formula; symmetry; system; method; result; measured
Sc2CrC2; No. 12; (001)-oriented surface, d_slab = 5.5 Å; PBEsol+DMFT; Sommerfeld coefficient γ 8.805 mJ/(mol K²); -
MnP-type NiSi; No. 62; double counting: fixed, bands: pbesol, kelvin: 600; PBEsol+DMFT at 600 K with a fixed double counting, paramagnetic; "band gap of the paramagnetic state from DMFT 0.0 eV; DFT+DMFT mass enhancement factor 1.13; γ_DMFT per f.u. 1.2 mJ/(mol K²); largest long-lived local moment of the paramagnet along a single axis from dynamical mean-field theory 0.00 μ_B; largest equal-time local moment ⟨m_z²⟩^(1/2) from dynamical mean-field theory (DMFT) 0.98 μ_B"; NiSi (Pnma): band gap 0 eV (a metal, no gap), Sommerfeld coefficient 1.73 mJ/(mol K²)